Calculated properties

Task: estimate the DFT (r2SCAN) result for Al$_2$Nb$_3$HfC$_2$ (space group P3m1).
Answer: bulk modulus 175 GPa

Q: What does HISS give for SnInNi$_3$S$_2$ (space group R$\bar{3}$m) (+0.75% (0001) biaxial strain)?
A: The density of states within about 0.2 eV of the Fermi level is 0.275 states/eV per atom, the energy relative to the unstrained cell is 0.832 meV/atom and the mean in-plane stress, positive in tension is 1.137 GPa.

Task: estimate the DFT (r2SCAN) result for Hf2GaN (space group P63/mmc) (+0.5% uniaxial strain along [1-100]).
Answer: mean transverse strain -0.119 %

Task: estimate the r2SCAN+rVV10 result for Si–Sb–Te glass (20 at.% Si, 43 at.% Sb and 37 at.% Te) (remark: a learned potential made the glass).
Answer: harmonic heat capacity (100 K) 0.173 J/(g K), harmonic heat capacity (150 K) 0.198 J/(g K), harmonic heat capacity (200 K) 0.212 J/(g K), harmonic heat capacity (250 K) 0.220 J/(g K), harmonic heat capacity (300 K) 0.224 J/(g K) and harmonic heat capacity (400 K) 0.230 J/(g K)

Q: What does r2SCAN+rVV10 give for Sc2GeSe4 (space group Fd-3m)?
A: The density is 4.46 g/cm³, the energy above competing phases is 88 meV/atom and the cohesive energy is 4.72 eV/atom.

Task: estimate the DFT (r2SCAN) result for Pb2CdUO6 (space group P21/c).
Answer: static dielectric constant 40.0

Q: What does DFT (r2SCAN) give for orthorhombic BaSi2 (space group Pnma) (at 600 K)?
A: The frequency below which heat is carried in 100 nm grains (50%) is 37 cm-1 and the frequency below which heat is carried in 100 nm grains (90%) is 82 cm-1.

Q: What does DFT (r2SCAN) give for Sn$_3$K$_2$O$_7$ (space group Pnma)?
A: The bulk modulus is 96 GPa.

Task: estimate the PET-MAD-S 1.6 (machine-learned potential) result for RhLiCs$_2$F$_6$ (space group P$\bar{3}$m1).
Answer: lowest optical phonon at the zone centre (negative if imaginary) 43.12 cm⁻¹

Q: What does DFT (r2SCAN) give for TiYSbO$_6$ (space group P$\bar{3}$1c) (600 K)?
A: The median free path (heat carriers) is 17 nm, the median speed (heat carriers) is 3.2 km/s and the median lifetime (heat carriers) is 4.7 ps.

Task: estimate the r2SCAN+rVV10 shifted to the HSE06 gap result for FeK$_3$S$_3$ (space group P2$_1$/c).
Answer: refractive index at long wavelengths 2.01, electronic permittivity 4.03, refractive index at 589 nm 2.15, birefringence at long wavelengths 0.090, birefringence at 589 nm 0.133 and Abbe number 7.4

Q: What does DFT (r2SCAN) give for ZrNb3(PO4)6 (space group R3)?
A: The density is 3.14 g/cm³.

Task: estimate the DFT (r2SCAN) result for InPd$_{14}$Ti (space group P4/mmm).
Answer: electrons per atom (filled shells, In 5p) 2.0 and band centre from the Fermi level (filled shells, In 5p) -3.88 eV

Task: estimate the DFT (r2SCAN) result for CdIrNaH$_6$ (space group F$\bar{4}$3m).
Answer: elastic constant (C11) 100 GPa, elastic constant (C12) 40.6 GPa and elastic constant (C44) 30.0 GPa

Task: estimate the DFT (r2SCAN) result for Pd$_5$Ca$_4$Ba (space group P4/mmm).
Answer: interband ε2 (3 eV) 6.1 and interband ε2 (5 eV) 3.9

Q: What does r2SCAN+rVV10 give for C10H9CuN3O6PV (space group P-1)?
A: The elastic constant (C45) is 2.7 GPa, the elastic constant (C46) is 1.9 GPa and the elastic constant (C56) is 1.0 GPa.

Task: estimate the DFT (r2SCAN) result for Rh$_4$Mn$_3$Mg (space group Pmmm).
Answer: resistivity times mean free path along worst axis 75.4 ×10⁻¹⁶ Ω m²

Task: estimate the r2SCAN+U result for VNiO$_3$ (space group P$\bar{1}$).
Answer: bulk over shear modulus 2.16, longitudinal sound speed 7.75 km/s, transverse sound speed 4.15 km/s, mean sound speed 4.64 km/s, Debye temperature 644 K and minimum lattice thermal conductivity 1.9 W/(m K)

Q: What does DFT (PBEsol) give for Ca$_6$Te$_2$Se$_3$ (space group C2/m)?
A: The formation energy is -1.66 eV/atom.

Q: What does DFT (r2SCAN) give for Si$_2$CN$_4$ (space group Aea2) (remark: elastically unstable)?
A: The density is 2.23 g/cm³.

Task: estimate the r2SCAN+rVV10 with HSE06 band edges result for cubic InP(110) with a cubic CuBr(110) overlayer (remark: not checked against measurements).
Answer: valence offset (film less substrate) -0.05 eV and conduction offset (film less substrate) 0.76 eV

Q: What does DFT (r2SCAN) give for MgCu$_2$GeSe$_4$ (space group I$\bar{4}$2m)?
A: The lowest optical phonon at the zone centre (negative if imaginary) is 60.40 cm⁻¹, the mean lattice thermal conductivity at 300 K is 4.923 W/(m K), the lattice thermal conductivity across the c axis at 300 K is 5.130 W/(m K), the lattice thermal conductivity along the c axis at 300 K is 4.509 W/(m K) and the mean lattice thermal conductivity at 300 K with a single isotope of each element is 4.979 W/(m K).

Q: What does PBEsol0+SOC give for AgCa$_2$LiBr$_6$ (space group R3)?
A: The calculated band gap is 5.16 eV.

Task: estimate the r2SCAN+rVV10 with HSE06 band edges result for a tetragonal Zr$_2$Ni(110) contact on cubic InSb(111)A (remark: this method failed a lab check: a barrier's change between two metals on one substrate).
Answer: hole barrier 0.135 eV

Q: What does DFT (r2SCAN) give for Ni$_4$Hf$_3$Ge$_2$Si$_2$ (space group Immm)?
A: The nearest neighbours (Ni–Si) is 2.34 Å, the nearest neighbours (Ni–Ge) is 2.39 Å, the nearest neighbours (Hf–Si) is 2.71 Å and the nearest neighbours (Hf–Ni) is 2.73 Å.

Q: What does r2SCAN with HSE06 band edges give for a substitutional Ni impurity at the Pd site in vysotskite (PdS) (space group P4$_2$/m) (Wyckoff 2c, x = 0, y = 0.5, z = 0, in the chemical potential limit that most favors the defect)?
A: The formation energy with Fermi level in mid gap is 0.07 eV.

Q: What does DFT (r2SCAN) give for MgCaBa$_3$ (space group Pm$\bar{3}$m)?
A: The site moments (Ca) is 0.09 μB and the site moments (Mg) is -0.15 μB.

Q: What does DFT (r2SCAN) give for Sn$_2$GaIn$_3$ (space group Cmmm)?
A: The shear modulus is 9.0 GPa, the Young's modulus is 25.1 GPa, the Poisson ratio is 0.40, the density is 6.75 g/cm³, the hydrostatic bulk modulus is 42.2 GPa and the universal anisotropy index is 1.1.

In experiments on unstrained CoGe (P213), the band gap is 0 eV (metallic, no gap).
Q: What does DFT (r2SCAN) give for B20 CoGe (space group P2$_1$3) (+1.5% (111) biaxial strain)?
A: The calculated band gap is 0.00 eV.

Q: What does r2SCAN+U+rVV10 give for NiS$_2$O$_6$F$_2$ (space group R$\bar{3}$)?
A: The exfoliation energy is 12.6 meV/Å².

Measurements on AgAsSe2 (R-3m) find a volume of 22.54 Å³/atom (diffraction).
Q: What does DFT (r2SCAN) give for AgAsSe$_2$ (space group R$\bar{3}$m)?
A: The volume is 21.4 Å³/atom.

Q: What does SevenNet-l3i5 (machine-learned potential) give for PdLi$_2$H$_4$ (space group I4/mmm)?
A: The lowest optical phonon at the zone centre (negative if imaginary) is -189.9 cm⁻¹.